Calculated properties

Within r2SCAN+rVV10, Tl₃TeF (Pm3̄m) is found to have a distance to the convex hull of 54 meV atom⁻¹, an energy of cohesion of 3.00 eV per atom, a density ρ of 8.80 g/cm³ and a formation energy E_f calculated with spin–orbit coupling (SOC) of -0.823 eV per atom.

MgRuGa (Pmmm) (under biaxial strain of +1.6% in the (100) plane) was studied in HSE06 (remark: without LO-TO splitting), where its highest-frequency Γ mode without LO–TO splitting equals 297 1/cm.

C₁₀H₆F₆N₂O₂ (P1̄) (P = 4 GPa) was studied in rVV10, where its V/N equals 8.5 A^3/atom. Experimentally, C10H6F6N2O2 (P-1) at ambient pressure has a volume of 10.64 Å³/atom (294 K, diffraction).

Y3Ni2Ge4 (C2/m) was studied in r2SCAN, where its unscreened Drude plasma frequency ħω_p equals 3.04 eV, its smallest eigenvalue of the unscreened plasma frequency tensor equals 2.13 eV, its lowest plasmon energy equals 15.15 eV, its plasmonic quality factor −ε1/ε2 at 633 nm equals 0.01, its solar energy absorption of an opaque layer equals 49 % and its visible light transmission (VLT) through a 10 nm film equals 40 %.

Within SevenNet-0 (machine-learned potential), CuNiAgIn (Pmm2) is found to have a formation energy of 0.01 eV per atom.

Within r2SCAN shifted to the HSE06 gap, Cs₂RbF₃ (Immm) is found to have an E_onset (direct absorption, α = 1/μm) of 7.65 eV, a computed absorption edge offset above Eg of 0.37 eV, an E_onset (direct absorption, α = 10/μm) of 8.36 eV, a direct contribution to the absorption coefficient at 589 nm of 0.00 per μm and an ideal solar cell efficiency for a 0.5 μm thick absorber with direct absorption only of 0.0 %.

MnCo2Al (Fm-3m) was studied in PBEsol, where its density of states within about 0.2 eV of the Fermi energy equals 0.519 states/eV per atom, its avg. Fermi velocity vF equals 1.527 10⁵ m/s and its largest on-site spin moment equals 2.604 μB.

Zr₂HgGa (P4/mmm) was studied in HSE06, where its computed Eg equals 0.00 eV.

Within r2SCAN+rVV10, a randomly substituted solid solution of Mo₀.₂₅Ta₀.₇₅Se₂ (P6₃/mmc) is found to have a mixing enthalpy ΔH_mix of 7.0 meV atom⁻¹, a solid-solution interaction parameter W of 0.112 eV per shared site, a density ρ of 8.01 g/cm³ and a relative volume deviation from Vegard's law of -0.2 %.

USI3 (Imma) was studied in r2SCAN+rVV10, where its formation energy equals -0.99 eV per atom.

Within r2SCAN+SOC, Ba₂BiRuO₆ (Fm3̄m) is found to have an O orbital moment for magnetization along the c axis of 0.003 μB and a mL(O) with spins along the a direction of 0.003 μB.

V₃O₅F (P1̄) was studied in r2SCAN+U, where its electron effective mass mn* (density of states) equals 2.8 m_0, its effective density of states in the conduction band at 300 K equals 1.2e+20 cm^-3, its spacing of the two lowest conduction bands in the spin channel of the CBM equals 0.01 eV, its energy distance to the bottom of the conduction band of opposite spin equals 1.08 eV, its effective mass (holes) equals 2.1 m_0 and its hole DOS mass mdh equals 3.3 m_0.

Within r2SCAN with HSE06 band edges, Si on Mg's site in CaMgSi2O6 (C2/c) (in the growth that favours it most) (remark: further charges may be stable) is found to have a defect formation enthalpy with the Fermi energy at midgap of -0.22 eV.

Pd substituting for Pt in Y2Pt (Pnma) (1 in 8) was studied in PBEsol, where its substitution energy E_sub equals 0.90 eV.

Within r2SCAN, CaZn₂F₆ (P3̄1m) (temperature: 300 K) is found to have a lattice thermal conductivity (κl) along [100] of 5.7 W/mK, a lattice thermal conductivity κl in the b direction of 5.7 W/mK and a c-axis phonon thermal conductivity kph of 4.2 W/mK.

Within r2SCAN shifted to the HSE06 gap+SOC, Cs₂K₃NpO₆ (C2/m) is found to have a long-wavelength index of refraction of 1.79, an electronic contribution to the dielectric constant of 3.20, a n(589 nm) of 1.83, a Δn(λ → ∞) of 0.010, a Δn at 589 nm of 0.013 and an Abbe's number of 23.

Sr₄Ag₅Zn₂ (P2/m) was studied in r2SCAN, where its reflectance (λ = 450 nm) equals 61 %, its reflectance (λ = 550 nm) equals 68 %, its reflectance (λ = 633 nm) equals 67 % and its reflectance (λ = 650 nm) equals 67 %.

ordered CuIn₀.₅Al₀.₅S₂ (I4̄) was studied in GW (G₀W₀@r2SCAN), where its quasiparticle weight at the valence band maximum equals 0.71 and its quasiparticle residue at the bottom of the conduction band equals 0.79.

Within SCAN+rVV10, wurtzite beryllium telluride ((0001) biaxial strain, ε∥ = +2.4%, ε⊥ = 0) is found to have a ΔE vs. the undeformed cell of 11.97 meV atom⁻¹ and a direction-averaged in-plane stress σip (positive for tension) of 3.384 GPa.

germanium monoxide (Pmn2₁) was studied in rVV10, where its lowest optical-branch frequency at the BZ center (negative for an imaginary mode) equals 87.21 1/cm.

Within PBEsol, ZnNbPt₂ (P4/mmm) is found to have a lowest optical-branch frequency at the BZ center (negative for an imaginary mode) of 91.40 1/cm.

Within r2SCAN+U, Rb₂KMoF₆ (Fm3̄m) is found to have an average spin moment per Mo atom including induced moments of 3 μB.

Within r2SCAN, Bi₃B₇O₁₂ (P1̄) is found to have a 6s orbital population per Bi atom (occupied states) of 1.9, an occupied Bi 6s band center relative to the valence band maximum of -10.54 eV, a 6p orbital population per Bi atom (occupied states) of 2.4, an occupied Bi 6p band center relative to the valence band maximum of -2.55 eV, a 2p orbital population per B atom (occupied states) of 1.1 and an occupied B 2p band center relative to the valence band maximum of -7.83 eV.

Within r2SCAN+rVV10, AgAuSnSe₄ (Imma) is found to have a Vzz at the Ag nucleus of -5.11 ×10²¹ V/m², a Vzz at the Sn nucleus of -11.5 ×10²¹ V/m² and an electric field gradient asymmetry η at the tin nucleus of 0.23.